Ag2RuLa6 in P21/c, #14 by DFT (r2SCAN) → ρλ product along the least favorable axis 39.7 ×10⁻¹⁶ Ω m², transport spin polarization -7 %
Be2MgF6 in C2/c, #15 by r2SCAN shifted to the HSE06 gap → long-wavelength refractive index 1.34, optical dielectric constant 1.80, 589 nm refractive index 1.34, Δn (long-wavelength limit) 0.003, birefringence at a wavelength of 589 nm 0.003, Abbe number (ν_d) 150
Be2Cd2MgTe5 in I-4m2, #119 by HISS → atomic volume 29.1 Å³/atom
RbSeO2Cl in P21/m, #11 by DFT (r2SCAN) → 4p-projected electron count per Rb site in the occupied bands 6.0, occupied Rb 4p band centre relative to the VBM -8.67 eV, 4p-projected electron count per Se site in the occupied bands 2.3, occupied Se 4p band centre relative to the VBM -4.56 eV, 3p-projected electron count per Cl site in the occupied bands 5.5, occupied Cl 3p band centre relative to the VBM -1.63 eV
Cs2CeAg2Te4 in C2/m by r2SCAN+rVV10 → E above hull 0.0 meV/atom, cohesion energy 3.53 eV per atom, ρ_calc 5.93 g/cm3, formation energy per atom including spin-orbit coupling -1.056 eV per atom
Zn5Pt2Ca in Immm, #71 by DFT (r2SCAN) → 5d-projected electron count per Pt site in the occupied bands 9.5, occupied Pt 5d band center relative to the Fermi level -3.40 eV, 3d-projected electron count per Zn site in the occupied bands 10, occupied Zn 3d band center relative to the Fermi level -7.40 eV
CsZn2BO3F2 in R32, #155 by r2SCAN shifted to the HSE06 gap → refractive index for 589 nm light polarised normal to the c axis 1.53, c-axis refractive index at 589 nm 1.49
SnCrO2 in P63/mmc, #194, 600 K by r2SCAN+U → frequency at which the normalised accumulated lattice thermal conductivity reaches 50% 129 cm⁻¹, frequency at which the normalised accumulated lattice thermal conductivity reaches 90% 300 cm⁻¹
Th2GeSe in R-3m, #166 by r2SCAN+rVV10 → DOS at the Fermi level 0.62 per eV per atom
amorphous Fe0.72Zr0.11Ga0.05Si0.12 by DFT (r2SCAN) (remark: a learned potential made the glass) → volumetric mass density 7.158 g/cm3, mean coordination 12.435, avg. bond length 2.655 Å, ΔE_f -0.074 eV per atom
Sn3Mg6Ba2 in P-62m, #189 by DFT (r2SCAN) → shear modulus μ 26.8 GPa, Young's modulus 64.6 GPa, Poisson ratio (ν) 0.21, ρ_calc 3.94 g/cm3, inverse volume compressibility 36.7 GPa, elastic anisotropy (universal index) 0.05
amorphous Si0.5B0.26P0.24O1.99 by r2SCAN with HSE06's shift (remark: a learned potential made the glass) → calculated optical band gap (Tauc) 7.65 eV, n (λ = 633 nm) 1.488
MgS in P3m1 by PET-MAD-S 1.6 (machine-learned potential) → atomic volume 22.7 Å³/atom [experiment: MgS (Fm-3m): volume 17.61 Å³/atom (diffraction)]
Si1−xGex (x = 0.1875)/Ge heterostructure, pseudomorphic on Ge(110) by HSE06 + spin-orbit coupling → conduction-band offset (Ge minus Si0.8125Ge0.1875) 0.341 eV, valence-band offset (Si0.8125Ge0.1875 minus Ge) -0.463 eV, calculated band gap of Si0.8125Ge0.1875 0.838 eV, calculated band gap of Ge 0.716 eV
NbTaSi2C4 in P3m1, #156, -3% (10-10) biaxial strain by DFT (r2SCAN) → wavenumber of the lowest-lying optical phonon at the Brillouin zone centre (negative if imaginary) 64.84 cm⁻¹
Fe2W in P63/mmc, #194, (10-11) facet, a half layer of Fe termination above 2 Fe by DFT (r2SCAN) → surface formation energy 2.90 J/m^2
TaPt6Cu in P4/mmm by DFT (r2SCAN) → C11 358 GPa, C12 201 GPa, C13 218 GPa, C33 342 GPa, C44 119 GPa, C66 97.3 GPa
amorphous As0.25Te0.49Se0.26 by r2SCAN+rVV10 (remark: a learned potential made the glass) → density d 5.17 g/cm3
crystalline TiZrN2 on amorphous Al2O3 with 7 O/nm² between them by DFT (r2SCAN) (remark: a learned potential made the glass; this method failed its lab check) → EWF 5.503 eV
Sn3AuMg4 in P4/mmm, #123 by DFT (r2SCAN) → hyperbolic bandwidth 0.00 eV, average imaginary part of the interband relative permittivity (800–2500 nm) 31
Bi2ZnBa2 in Ibam, #72, zinc-site vacancy, at the chemical potential limit most favorable to the defect by r2SCAN+rVV10 with HSE06 band edges → defect formation energy at the valence band maximum (q = 0) 0.65 eV, defect formation energy at the valence band maximum (q = -1) 0.66 eV, defect formation energy at the valence band maximum (q = -2) 0.71 eV
T2-Al2MgC2 in P-3m1, #164, free holes by r2SCAN + spin-orbit coupling → thermoelectric power at 300 K and a carrier density of 1e+18 cm⁻³ 608 uV/K, thermoelectric power at 300 K and a carrier density of 1e+19 cm⁻³ 410 uV/K, thermoelectric power at 300 K and a carrier density of 1e+20 cm⁻³ 212 uV/K, thermoelectric power at 300 K and a carrier density of 1e+21 cm⁻³ 43 uV/K
GaScO3 in P63/mmc, #194, free holes by HSE06 + spin-orbit coupling → thermoelectric power at 600 K and a carrier density of 1e+18 cm⁻³ 724 uV/K, thermoelectric power at 600 K and a carrier density of 1e+19 cm⁻³ 526 uV/K, thermoelectric power at 600 K and a carrier density of 1e+20 cm⁻³ 334 uV/K, thermoelectric power at 600 K and a carrier density of 1e+21 cm⁻³ 184 uV/K
HgS in Fddd by r2SCAN+rVV10 → m_e* 0.18 m₀ [experiment: HgS (sphalerite, F-43m): electron mass 0.045 m_e]
TiPdNi2O6 in R3, #146 by r2SCAN+U and HSE06 → C15 14.8 GPa
InLa3Te6 in Cmc21, #36 by r2SCAN+rVV10 → E above hull 40 meV/atom, cohesion energy 4.52 eV per atom, ρ_calc 5.88 g/cm3, formation energy per atom including spin-orbit coupling -1.479 eV per atom
BaNiBi2 in Cmcm by DFT (LDA) → density of states N(E) averaged over approximately E_F ± 0.2 eV 0.397 states/eV per atom
PdMnBi2O6 in R3, #146 by r2SCAN+U → calculated minimum direct energy gap 0.75 eV, calculated SOC-corrected band gap 0.65 eV
AuSrAs in P-6m2, #187, substitutional mercury impurity at the gold site (site 2 of 2), 1 in every 12 substituted by optB86b-vdW → density of states N(E) averaged over approximately E_F ± 0.4 eV 0.181 states/eV per atom
Sn8GeS8C7N8F8 in Cm, #8 by HSE06+D3 → atomic volume 19.6 Å³/atom
In2CdSe4 in I-42m, #121 by r2SCAN + spin-orbit coupling → n_i at 600 K 2.7e+14 cm^-3, n_i at 900 K 2.4e+16 cm^-3
C26H39Cl2N2O4Y in C2, #5 by r2SCAN+rVV10 → formation energy -0.30 eV per atom